Calculated properties

r²SCAN run on TiRuP [#62] finished: elastic stiffness C11 = 351 GPa, elastic stiffness C12 = 159 GPa, elastic stiffness C13 = 141 GPa, elastic stiffness C22 = 346 GPa, elastic stiffness C23 = 193 GPa, elastic stiffness C33 = 419 GPa
r²SCAN run on MnAgAuZn [#216] finished: bulk modulus = 115 GPa
r²SCAN run on YAgZn [#12] finished: real relative permittivity (n² − k²) at 633 nm = -9.4, Im(ε) at 633 nm = 11
RPA@r2SCAN run on IrSn [#166] finished: energy per atom referenced to the P63/mmc structure = 311.4 meV atom⁻¹
EAM (force field) run on γ-TiAl [#123], ε_[110] = +2.25%, uniaxial finished: lowest zone-center optical phonon frequency (negative if imaginary) = 144.1 cm^-1
r²SCAN run on NbPdP2 [Pnma] finished: mean Nb Bader volume = 12.5 Å^3, mean Pd Bader volume = 15.3 Å^3, mean P Bader volume = 16.1 Å^3
r2SCAN+rVV10 run on Se2Cl2 [#14] finished: max. phonon frequency = 343 cm^-1, highest long-wavelength LO phonon frequency ωLO = 343 cm^-1, average phonon frequency = 140 cm^-1, θD (from mean phonon frequency) = 269 K, largest phonon band gap = 127 cm^-1, ZPVE = 26.1 meV atom⁻¹
LC-ωPBE run on Sr3SiO5 [#130], antimony-on-silicon substitution (SbSi), substitution level 1/4 (remark: doubtful) finished: calculated maximum bandgap in the neighbourhood of the Fermi energy = 7.170 eV
r²SCAN run on Ti3GaN [#63] finished: calculated band gap = 0.00 eV
r²SCAN run on Hf3Ru4Sn [#47] finished: bulk resistivity times mean free path along the axis where the product is largest = 163 ×10⁻¹⁶ Ω m²
r²SCAN run on Ti2SnN [#160] finished: nearest-neighbour Ti–N distance = 2.10 angstrom, nearest-neighbour Ti–Sn distance = 2.91 angstrom
HSE06 run on LiSbF6 [R-3], interstitial H finished: (0/1+) defect level above the top of the valence band = 5.94 eV, (0/1+) defect level below the bottom of the conduction band = 1.83 eV, (1-/0) defect level above the top of the valence band = 6.29 eV, (1-/0) defect level below the bottom of the conduction band = 1.47 eV
r²SCAN run on MoNi5Pt6 [#65] finished: calculated band gap = 0.00 eV
r2SCAN+rVV10 run on Na3Nd2TbSe6 [#12] finished: nearest-neighbour Tb–Se distance = 2.88 angstrom, nearest-neighbour Nd–Se distance = 2.95 angstrom, nearest-neighbour Na–Se distance = 3.00 angstrom
GGA-PBEsol run on NaInO2 [#166] finished: static k value = 10.4
DD-r2SCANH run on gurimite (Ba3V2O8), (0001) in-plane biaxial strain of -1.5%, no out-of-plane cell relaxation finished: calculated band gap = 6.66 eV; vs lab value: unstrained Ba3V2O8 (R-3m): band gap = 3.8 eV (powder, diffuse reflectance)
r²SCAN run on Na2UTiSe4 [P2/m] finished: calculated minimum vertical gap between the valence and conduction bands = 0.22 eV, calculated E_gap with SO coupling = 0.20 eV
r2SCAN with spin–orbit coupling run on Ca2Nb2O7 [#36], CB electrons finished: maximum PF/τ at 300 K = 11 ×10¹⁰ W/(m K² s), maximum PF/τ at 600 K = 23 ×10¹⁰ W/(m K² s), maximum PF/τ at 900 K = 30 ×10¹⁰ W/(m K² s)
r2SCAN with HSE06 band edges run on Mg2(SeO3)F2 [#62], aluminum-on-magnesium substitution (AlMg), under the most favorable growth conditions for the defect finished: E_form at the VBM (q = +1) = -1.99 eV, E_form at the VBM (q = 0) = 2.62 eV, E_form at the VBM (q = -1) = 7.48 eV, E_form at the VBM (q = -2) = 13.66 eV, E_form at the VBM (q = -3) = 19.18 eV
r2SCAN+rVV10 run on C12H10N2NiO4 [C2/c] finished: mean N Bader volume = 13.1 Å^3, mean H Bader volume = 6.4 Å^3, mean Ni Bader volume = 8.8 Å^3, mean C Bader volume = 10.4 Å^3, mean O Bader volume = 15.6 Å^3
r2SCAN with spin–orbit coupling run on LaYCu2O2Te2 [#99] finished: intrinsic Seebeck coefficient at 900 K = 90 uV/K
r²SCAN run on ZrTiAs2 [#164], (11-20) slab, 9.2 Å thin film finished: calculated band gap = 0.00 eV
r2SCAN+rVV10 run on Cs2UO2(NO3)4 [#14] finished: E_form = -1.29 eV atom⁻¹
r²SCAN run on Bi3Al5O12 [#230] finished: number of 2p electrons per oxygen atom in filled states = 5.1, centre of gravity of the occupied O 2p states with respect to the top of the valence band = -3.17 eV
r²SCAN run on Ti2V3Ru [#194] finished: volume-normalised absorption cross-section of a small spherical particle in water over 400–700 nm = 11 μm²/μm³, volume-normalised absorption cross-section of a small spherical particle in water over 700–1350 nm = 2.7 μm²/μm³
DD-RSH-CAM with spin-orbit coupling run on BaPo [Fm-3m] finished: calculated difference between the lowest direct and fundamental band gaps (E_dir − Eg) in DD-RSH-CAM = 0.56 eV
r²SCAN run on SrCdSn [#186] finished: Fermi-level density of states g(EF) in the presence of SOC = 0.06 per eV per atom
HSE06 run on AgCdBr4 [#10] finished: maximum magnitude of the atomic-sphere moment μ(Ag) = 0.32 μ_B, maximum magnitude of the atomic-sphere moment μ(Br) = 0.26 μ_B
r2SCAN with HSE06 band edges run on Bi3Ga5O12 [#230], gallium self-interstitial (Ga(i)), under the most favorable growth conditions for the defect (remark: further charges may be stable) finished: E_form at the VBM (q = +3) = -2.51 eV, E_form at the VBM (q = +1) = 3.32 eV
r²SCAN run on SrMg2In [#129] finished: mean Sr Bader volume = 22.7 Å^3, mean Mg Bader volume = 21.3 Å^3, mean In Bader volume = 54.8 Å^3
r2SCAN+U run on MnH2P4O12 [#14] finished: maximum sphere-projected spin moment = 4.28 μ_B, average spin splitting in the highest 1 eV of occupied states = 0.003 eV, average spin splitting in the lowest 1 eV of unoccupied states = 0.008 eV, altermagnetic stabilisation energy, min E_other − min EAM = 0.0 meV per magnetic atom
r²SCAN run on HfNbMo2 [#123] finished: mean Hf Bader volume = 14.7 Å^3, mean Nb Bader volume = 15.2 Å^3, mean Mo Bader volume = 19.8 Å^3